DFT results

formula, symmetry, system, method, remark, result, experiment
rhombohedral Pt2Sr3(10-11) surface, R-3, -, r2SCAN+rVV10, -, surface energy per unit area 0.68 J/m^2, -
triclinic C16H18ClNO, P-1, -, HSE06, -, computed band gap 3.92 eV, -
hexagonal Zn3Ag2Hf, P6/mmm, -, r2SCAN, -, Hf 5d orbital occupancy per atom 3.4; mean energy of the filled hafnium 5d states measured from the Fermi level -2.09 eV; Ag 4d orbital occupancy per atom 9.7; mean energy of the filled silver 4d states measured from the Fermi level -5.88 eV; Zn 3d orbital occupancy per atom 10; mean energy of the filled zinc 3d states measured from the Fermi level -7.75 eV, -
orthorhombic cesium tetrabromoaluminate, Pnma, holes, HSE06+SOC, -, maximum PF/τ at 300 K 6.2 ×10¹⁰ W/(m K² s); maximum PF/τ at 600 K 8.4 ×10¹⁰ W/(m K² s); maximum PF/τ at 900 K 9.2 ×10¹⁰ W/(m K² s), -
triclinic TaFe2Ca2N5, P1, -, r2SCAN, -, net magnetic moment μ 0.00 μ_B/atom, -
tetragonal NiFeCaAs2, I-4m2, -, WC, not the ground state, net magnetic moment μ 0.42 μ_B/atom, "NiFeCaAs2 (alloy, I4/mmm): saturation moment per atom 0.04 μB (1.8 K, SQUID magnetization isotherm)"
Pnma Ba3GeO(010) on Fm-3m Cs2ZrCl6(100), -, -, r2SCAN+rVV10, -, work of separation per unit area 0.73 J/m^2; shortest nearest-neighbor distance across the interface 2.76 angstrom; interface dipole 0.46 eV, -
orthorhombic CN, Pnnm, holes, HSE06+SOC, -, thermoelectric power at 600 K and a carrier density of 1e+18 cm⁻³ 536 uV/K; thermoelectric power at 600 K and a carrier density of 1e+19 cm⁻³ 339 uV/K; thermoelectric power at 600 K and a carrier density of 1e+20 cm⁻³ 156 uV/K; thermoelectric power at 600 K and a carrier density of 1e+21 cm⁻³ 42 uV/K, -
orthorhombic Sn2Tl2RbCl7, Imm2, -, HSE06, -, computed band gap 2.86 eV, -
BaTi2O5, C2/m, "(010) surface, ending in BaTi2O5 over BaTi2O5, from the bulk band edges", HSE06, -, surface electron affinity (EA) 2.68 eV, -
orthorhombic SnRh4Sb, Cmcm, -, r2SCAN, -, "resistivity × MFP, worst axis 23.1 ×10⁻¹⁶ Ω m²", -
orthorhombic ZnSr2P2, Cmc21, "Zn_P defect, site 4a at 0 0.17 0.72", HSE06, further charges may be stable, (−/2−) defect level above the top of the valence band 1.49 eV; (−/2−) defect level below the bottom of the conduction band 0.05 eV, -
monoclinic C10H20N2NiS4, P21/c, -, r2SCAN+rVV10, -, CBM effective mass 19.00 m_0, -
Dion–Jacobson Ta2NdCsO7, P4/mmm, -, r2SCAN shifted to the HSE06 gap, -, refractive index in the long-wavelength limit 1.96; high-frequency relative permittivity 3.84; RI at 589 nm 2.00; zero-frequency electronic birefringence Δn(0) 0.052; optical anisotropy Δn (589 nm) 0.051; Abbe number V_d 38, -
Pnma SrCaSn(001) on Pbcn CaNb2O6(110), -, -, r2SCAN+rVV10 with HSE06 band edges, -, valence band offset E_v(SrCaSn) − E_v(CaNb2O6) 4.39 eV; conduction band offset E_c(SrCaSn) − E_c(CaNb2O6) -0.271 eV, -
rhombohedral Bi2Sn2Ca7, R-3m, temperature: 300, r2SCAN, -, lattice thermal conductivity along [001] at 300 K obtained by solving the BTE with r2SCAN force constants 1.32 W/(m K), -
LaPd2PtSi, I4mm, -, r2SCAN, -, unscreened intraband plasma energy 3.94 eV; lowest bare plasma energy over all polarisations 3.53 eV; solar energy absorption of an opaque layer 42 %; visible light transmittance of a 10 nm film 27 %; average interband ε₂ between 800 and 2500 nm 36, -
orthorhombic CdCa, Pnma, -, rVV10, -, electronic density of states near the Fermi level (within about 0.2 eV) 0.860 states/eV per atom, -
hexagonal AlTaTi2C2, P63/mmc, -, linear response in r2SCAN, -, electron-phonon coupling strength 0.25, -
trigonal Ti3HfC2S2, P3m1, -, r2SCAN, -, "ε″ (interband, 3 eV) 9.2; ε″ (interband, 5 eV) 12", -
RuGa2Al6, P-62m, -, HSE06, -, electronic density of states near the Fermi level (within about 0.2 eV) 0.215 states/eV per atom, -
orthorhombic tungsten trioxide, Pbcm, holes, HSE06+SOC, -, thermoelectric power at 600 K and a carrier density of 1e+18 cm⁻³ 741 uV/K; thermoelectric power at 600 K and a carrier density of 1e+19 cm⁻³ 543 uV/K; thermoelectric power at 600 K and a carrier density of 1e+20 cm⁻³ 346 uV/K; thermoelectric power at 600 K and a carrier density of 1e+21 cm⁻³ 162 uV/K, -
monoclinic SFRO, C2/m, -, r2SCAN, -, average spin moment m_s per Fe site including the moments it induces 3 μ_B, -
Ba3In2OsO9, Immm, -, r2SCAN, -, Ba 5d PDOS at E_F (states/eV/Ba atom) 0.058; In 5s PDOS at E_F (states/eV/In atom) 0.001; In 5p PDOS at E_F (states/eV/In atom) 0.014; Os 5d PDOS at E_F (states/eV/Os atom) 2.27; O 2p PDOS at E_F (states/eV/O atom) 0.28, -